Simulation summary

Calculations on CuPSe2 in Pnma with r²SCAN yield a Cu 3d electron count per atom (filled states) of 9.7, a mean energy of the filled copper 3d states measured from the Fermi level of -2.01 eV, a P 3p electron count per atom (filled states) of 3.1, a Se 4p electron count per atom (filled states) of 4.5 and a mean energy of the filled selenium 4p states measured from the Fermi level of -3.28 eV.

Calculations on V3C in Cmcm with r²SCAN yield an imaginary dielectric function ε_2 (interband only) at 3 eV of 21 and an imaginary dielectric function ε_2 (interband only) at 5 eV of 11.

With r²SCAN, we obtain for AlCaGaPt2 in I-4m2 a Ca 3d partial density of states at the Fermi level per eV per Ca atom of 0.31, a Pt 5d partial density of states at the Fermi level per eV per Pt atom of 0.23, a Ga 4s partial density of states at the Fermi level per eV per Ga atom of 0.070, a Ga 4p partial density of states at the Fermi level per eV per Ga atom of 0.39 and an Al 3p partial density of states at the Fermi level per eV per Al atom of 0.37.

With HSE06+D3(BJ), we obtain for Br2Cl6I3Sb in P-1 (under an applied pressure of 1.5 GPa) a softest optical mode frequency at q = 0 (negative if unstable) of 47.07 cm^-1.

Calculations on C20H8Cl4N2 in P21/c (at 3 GPa) with r²SCAN+D3(BJ) yield an average volume per atom of 10.1 Å3/atom. Measurements on C20H8Cl4N2 (P21/c) at ambient pressure find a volume of 11.88 Å³/atom (150 K, diffraction).

Calculations on HfN4Sc2Y in P2/m with r²SCAN yield an unscreened Drude plasma frequency ħω_p of 5.00 eV, an unscreened plasma energy (minimum over polarisation directions) of 4.88 eV, a lowest bulk plasmon energy of 1.82 eV, a photon-energy span of the clear window above the plasmon of 0.81 eV, a solar energy absorption of an opaque layer of 49 % and a visible light transmittance of a 10 nm film of 94 %.

With r²SCAN, we obtain for Cr3Si on CdS(10-10) an interfacial energy of 1.80 J m⁻².

Calculations on Fe5Hf in F-43m with GGA-PBEsol yield a net spin moment of 1.67 μB per atom.

Calculations on Ca2IN in P63/mmc (at 300 kelvin) with r²SCAN yield a median mean free path (MFP) of heat-conducting phonons of 18 nm, a median group velocity of heat-carrying phonons of 2.6 km s⁻¹ and a κ-weighted median phonon relaxation time of 7.8 ps.

Calculations on Cs2EuNb6Br18 in R-3 with r²SCAN+rVV10 yield a heat of formation of -1.40 eV/atom.

With r²SCAN, we obtain for pyroxene CaGe2O6Zn (at 600 kelvin) a phonon frequency at which cumulative κ_lat reaches 50% of the total of 66 cm^-1 and a phonon frequency at which cumulative κ_lat reaches 90% of the total of 255 cm^-1.

Calculations on O3PbZr in Imma with HSE yield a calculated smallest direct gap of 3.298 eV.

Calculations on ScTaO4 in C2/c with r²SCAN yield a second-order elastic constant C46 of -9.4 GPa.

With GGA-PBEsol, we obtain for InLuNi in P-62m an average volume per atom of 18.6 Å3/atom.

With PET-MAD-S 1.6 (machine-learned potential), we obtain for Ge3N8Zr3 in R-3m a softest optical mode frequency at q = 0 (negative if unstable) of 117.5 cm^-1, an orientation-averaged phonon thermal conductivity at 300 K of 7.235 W/mK, a lattice thermal conductivity perpendicular to the c axis at 300 K of 5.716 W/mK, a c-axis lattice thermal conductivity at 300 K of 10.27 W/mK and a lattice thermal conductivity (κ_xx + κ_yy + κ_zz)/3 at 300 K with one isotope per element of 7.308 W/mK.

Calculations on CrPt6Sn in P4/mmm with r²SCAN yield an average volume per atom of 15.6 Å3/atom.